First-principles data

formula & space group & case & method & volume [Å³/atom] & measured \\
\hline
orthorhombic Cs$_4$FeSe$_2$I$_2$ & Immm & - & r2SCAN+rVV10 & 42.0 & - \\
hexagonal Ca$_4$Cu$_3$Zn$_2$P$_5$ & P6$_3$/mmc & - & r²SCAN & 18.6 & volume 18.72 Å³/atom (diffraction) \\
cubic La$_3$MgS$_4$ & Pm$\bar{3}$m & - & r2SCAN+rVV10 & 24.4 & - \\
Ba3Si6N2O12 & P-3 & +1% uniaxial strain along [1-100] & r²SCAN & 13.9 & - \\
K2CuZnSb2 & P-6m2 & - & r2SCAN+rVV10 & 29.7 & - \\
double perovskite Ca$_3$WO$_6$ & - & - & GGA-PBE & 13.2 & volume 12.91 Å³/atom (diffraction) \\
rock-salt SrS & - & - & PET-MAD-S 1.6 (machine-learned potential) & 27.7 & volume 27.26 Å³/atom (diffraction) \\
NaBaP & P-62m & - & r²SCAN & 28.5 & volume 28.37 Å³/atom (diffraction) \\
CdTe & - & under biaxial strain of +2.4% in the (001) plane & GGA-PBE & 37.0 & unstrained CdTe (F-43m): volume 34.01 Å³/atom (diffraction) \\
monoclinic CsSb$_3$Te$_2$ & C2 & - & r2SCAN+rVV10 & 36.6 & - \\
rhombohedral GaAlO$_3$ & R3m & under biaxial strain of +0.5% in the (0001) plane & PBE+D3(BJ) & 10.4 & - \\
rhombohedral Li$_2$MnSe$_2$ & R$\bar{3}$m & - & r2SCAN+rVV10 & 20.9 & - \\